DFT results

r2SCAN predicts that SrAgBi (space group I4<sub>1</sub>md) has a volume of 32 Å³/atom. In experiments on SrAgBi (P63/mmc), the volume is 29.10 Å³/atom (diffraction).
r2SCAN+rVV10 gives Tl<sub>2</sub>AgBiCl<sub>6</sub> (space group P2<sub>1</sub>/c) a volume of 28 Å³/atom.
r2SCAN predicts that CaMg2MnS4 (space group I4/mmm) has a volume of 19 Å³/atom.
r2SCAN predicts that V<sub>4</sub>Cr<sub>3</sub> (space group Cm) has a volume of 13 Å³/atom.
HSE06 gives Nb<sub>3</sub>Ti<sub>2</sub>Mo<sub>2</sub> (space group R-3m) a volume of 17 Å³/atom.
r2SCAN predicts that Ga8As7P (space group F-43m) has a volume of 22 Å³/atom.
r2SCAN gives PaTcH5 (space group Immm) a volume of 8 Å³/atom.
r2SCAN predicts that LaNiZnSn<sub>2</sub> (space group P4/nmm) has a volume of 22 Å³/atom.
SCAN+rVV10 gives Rb2ZrClBr5 (space group I4mm) a volume of 32 Å³/atom.
r2SCAN+rVV10 predicts that Sn<sub>2</sub>IrO<sub>6</sub> (space group R-3m) has a volume of 12 Å³/atom.
PBEsol predicts that Ba<sub>2</sub>SrInO (space group P4/mmm) has a volume of 30 Å³/atom.
r2SCAN+rVV10 predicts that Rb<sub>2</sub>Pt<sub>3</sub>Se<sub>4</sub> (space group Fmmm) has a volume of 27 Å³/atom.